At the r2SCAN+rVV10 level, HgZnTe₂ (No. 31) shows a formation energy of -0.33 eV per atom. According to r2SCAN+U, CuMoF₆ (No. 2) has a formation energy of -2.40 eV per atom. According to r2SCAN meta-GGA, V₂Pd₁₃ (No. 2) has a formation energy of -0.17 eV per atom. At the r2SCAN meta-GGA level, BaGaN (No. 129) shows a formation energy of -0.59 eV per atom. At the r2SCAN meta-GGA level, Sc₅Zr₄ (No. 139) shows a formation energy of 0.06 eV per atom. At the r2SCAN meta-GGA level, Y5AsS4 (Immm) shows a formation energy of -2.19 eV per atom. When HfTiO4 (orthorhombic alpha-PbO2 type, disordered, Pbcn) is measured, the formation enthalpy is -2034 kJ/mol (powder, 298 K, oxide-melt solution calorimetry with tabulated oxide enthalpies). According to LAK, HfTiO₄ (No. 59) (remark: doubtful: it includes the strain energy of another functional's geometry) has a formation energy of -3.54 eV per atom. At the B3LYP level, Sn₁₂Ge₁₁TeO₄₈ (No. 65) shows a formation energy of -1.55 eV per atom. According to r2SCAN meta-GGA, RhBe₂B (No. 62) has a formation energy of -0.37 eV per atom. According to DFT (PBEsol), Sr3Ag2Zn2As4 (P-3m1) has a formation energy of -0.71 eV per atom. According to PET-MAD-S 1.6 (machine-learned potential), Sc₄SbS₂ (No. 63) has a formation energy of -1.60 eV per atom. At the r2SCAN meta-GGA level, Au₃InSbBi (No. 11) (remark: doubtful: it includes the strain energy of another functional's geometry) shows a formation energy of -0.04 eV per atom. According to r2SCAN+D3(BJ), Ca₄AlAs (No. 123) has a formation energy of -0.63 eV per atom. When MgSeO3 (phase not stated) is measured, the formation enthalpy is -900.34 kJ/mol, or -1.8663 eV/atom (298.15 K, solution calorimetry). At the r2SCAN meta-GGA level, MgSeO₃ (No. 62) shows a formation energy of -1.75 eV per atom. At the r2SCAN meta-GGA level, NiPd₂Zn₉ (No. 2) shows a formation energy of -0.23 eV per atom. According to r2SCAN meta-GGA, full-Heusler Ru₂ZrSn has a formation energy of -0.66 eV per atom. At the r2SCAN+D3(BJ) level, Al₄Se₃S₃ (No. 8) shows a formation energy of -1.13 eV per atom. At the r2SCAN+rVV10 level, PH₂F₃ (No. 36) shows a formation energy of -1.72 eV per atom. According to HSE06 hybrid DFT, ZrVCu (No. 74) (remark: doubtful: it includes the strain energy of another functional's geometry) has a formation energy of 0.08 eV per atom. At the r2SCAN meta-GGA level, a substitutionally disordered alloy of SrY₀.₇₅Gd₁.₂₅O₄ (No. 62) shows a formation energy of -3.55 eV per atom. Experiment gives LiH (Fm-3m) a formation enthalpy of -90.6 kJ/mol (298 K). At the DFT (PBE) level, LiH (Fm-3m) shows a formation energy of -0.42 eV per atom. At the r2SCAN meta-GGA level, Li₄PtHfO₆ (No. 5) shows a formation energy of -2.23 eV per atom. Measurements on Na2FeO4 (phase not stated) find a formation enthalpy of -1.55 eV/atom. At the r2SCAN+U level, Na₂FeO₄ (No. 63) shows a formation energy of -1.31 eV per atom. According to r2SCAN+rVV10, Sr₆GaN₂ (No. 12) has a formation energy of -0.52 eV per atom.